anisotropic Eliashberg theory in PBEsol gives Zn2Al in P63/mmc a superconducting temperature by anisotropic Eliashberg theory of 0.3 K. DFT (r2SCAN) predicts that TaHfWC3 in I4mm has a volume of 11.2 Å³/atom. hybrid DFT (HSE06) gives chalcopyrite-type zinc silicon phosphide a theoretical least direct gap of 2.00 eV and a density of 3.38 g/cm³. In the lab, it shows a smallest direct gap of 2.96 eV (chalcopyrite, 298 K, at Gamma) and a density of 3.39 g/cm³ (X-ray). a fit to the RPA's screening (on r2SCAN's bands) predicts that Cu2Ga2Se3S in C2 has an inverse range of the screening of 1.23 Å⁻¹. DFT (r2SCAN) gives Pb(SCN)Cl in P-1 an electronic permittivity of 4.55, a lowest optical vibration at Γ of 35 cm⁻¹ and a highest vibration at Γ, with the longitudinal shift of 2100 cm⁻¹. DFT-PBEsol gives GaAl5Sb6 in Pm a lattice constant a of 7.540 Å, a lattice constant b of 4.362 Å and a lattice constant c of 10.66 Å. DFT-PBEsol gives AuAg2Pd in P-6m2 (with the lattice vectors of AuAg2In) a Drude plasma energy (mean over directions) of 6.558 eV, a Drude plasma energy (in the basal plane) of 6.832 eV, a Drude plasma energy (along c) of 5.973 eV, a resistivity times mean free path, ρλ (mean over directions) of 10.95 10⁻¹⁶ Ω m², a resistivity times mean free path, ρλ (in the basal plane) of 9.752 10⁻¹⁶ Ω m² and a resistivity times mean free path, ρλ (along c) of 14.52 10⁻¹⁶ Ω m². DFT (r2SCAN) predicts that YbPdAl2 in Cmcm has a density of 7.29 g/cm³, an energy above competing phases of 1 meV/atom, a cohesive energy of 4.09 eV/atom and a states at Fermi level of 0.82 per eV per atom. DFT-PBEsol predicts that Al in Im-3m has a volume of 16.6 Å³/atom. Experimentally, Al (Fm-3m) has a volume of 16.60 Å³/atom (diffraction). DFT (r2SCAN) predicts that IrIn3 in P42/mnm has a net magnetic moment of 0.00 μB/atom. DFT (r2SCAN) predicts that CdZnO2 in I41/amd (with the lattice vectors of MgZnO2) has a mean distance to the nearest neighbour of 2.000 Å and a mean distance from the Cd site to its 6 nearest neighbours of 2.180 Å. DFT-PBEsol predicts that Na2MgPdH6 in Fm-3m has a density of 2.91 g/cm³ and a states at Fermi level of 0.15 per eV per atom. WC gives half-Heusler ScNiSb (-2.4% strain applied along the [001] axis) an energy relative to the unstrained cell of 6.908 meV/atom and a uniaxial stress, positive in tension of -4.843 GPa. r2SCAN+rVV10 predicts that Sr3CaMn2O6(OH)2 in P1 has a net magnetic moment of 0.00 μB/atom. mBJ gives Na3LiS4 in P-3m1 (+2.4% (0001) biaxial strain) a theoretical band gap of 2.66 eV. DFT-PBEsol gives rock-salt HfN in Fm-3m (remark: without LO-TO splitting) a highest zone-center phonon frequency of 511 cm-1. DFT-PBE predicts that WMo2N2 in I4/mmm has a net magnetic moment of 0.00 μB/atom. DFT (r2SCAN) predicts that SnCN2 in R-3m has a density of 4.06 g/cm³, an energy above competing phases of 259 meV/atom and a cohesive energy of 4.86 eV/atom. PET-OMat-S (machine-learned potential) gives ZrRuPtSi2 in I-4m2 a lowest optical phonon at the zone centre (negative if imaginary) of 87.23 cm⁻¹. DFT-PBEsol gives Ti2NbCN2 in I4mm (with the lattice vectors of Ti2VCN2) a resistivity times mean free path, ρλ (along c) of 14.50 10⁻¹⁶ Ω m². DFT (r2SCAN) gives LiNbWO6 in R3 (remark: without LO-TO splitting) a highest zone-center phonon frequency of 977 cm-1. r2SCAN+rVV10 with independent particles and HSE06's gap, at 589 nm predicts that LiIn2PS2 in I-4m2 has a birefringence at 589 nm, if that lies below the direct gap of 0.060 and a refractive index at 589 nm, if that lies below the direct gap of 2.70. r2SCAN+rVV10 predicts that Ge7SiAs8Se8 in Fdd2 has a density of 4.72 g/cm³, an energy above competing phases of 21 meV/atom and a cohesive energy of 3.51 eV/atom. DFT (r2SCAN) gives LiPtAu2O4 in P2/m (remark: the magnetic order is undecided) a largest atomic moment of 0.13 μB, a magnetisation of 0.09 T, a size of the spin polarisation at Fermi level of 23 % and a lead of parallel spins over the best other order of 2 meV per magnetic atom. r2SCAN+D3(BJ) predicts that Janus SnSSe in P3m1 (+3% (0001) biaxial strain) has a volume of 25.3 Å³/atom. r2SCAN+rVV10 predicts that TiTa2S6 in P-31m has a density of 5.72 g/cm³, an energy above competing phases of 7 meV/atom, a cohesive energy of 5.76 eV/atom and a states at Fermi level of 0.42 per eV per atom. DFT-PBEsol gives HfTaCN in P4/mmm (remark: without LO-TO splitting) a highest zone-center phonon frequency of 609 cm-1. Boltzmann equation in PET-MAD, on a structure that the potential relaxed and DFT didn't gives Tl2Pd3S4 in Fddd (temperature: 300) a share of the lattice thermal conductivity that is tunnelling between modes at 300 K by the Boltzmann equation in a learned potential of 11 %, a share of the heat-carrying phonons' scattering that is by four-phonon collisions at 300 K by the Boltzmann equation in a learned potential of 21 % and a free path beyond which half of the heat is carried at 300 K by the Boltzmann equation in a learned potential of 5.9 nm. DFT (r2SCAN) predicts that HfZr2C3 in I4/mmm (with the lattice vectors of HfTa2C3) has a density of states within about 0.2 eV of the Fermi level of 0.116 states/eV per atom, a Drude plasma energy (mean over directions) of 3.295 eV, a Drude plasma energy (in the basal plane) of 3.299 eV, a Drude plasma energy (along c) of 3.287 eV, a resistivity times mean free path, ρλ (mean over directions) of 31.64 10⁻¹⁶ Ω m² and a resistivity times mean free path, ρλ (in the basal plane) of 31.70 10⁻¹⁶ Ω m². DFT (r2SCAN) gives Chevrel phase LiMo6Se8 a density of 6.44 g/cm³, an energy above competing phases of 19 meV/atom, a cohesive energy of 4.40 eV/atom and a states at Fermi level of 0.59 per eV per atom. DFT (r2SCAN) predicts that YInS2 in R-3m has a density of 4.32 g/cm³, an energy above competing phases of 58 meV/atom and a cohesive energy of 4.73 eV/atom. DFT (r2SCAN) gives LiAg(SO4)2 in P21/c (remark: without LO-TO splitting) a highest zone-center phonon frequency of 1317 cm-1.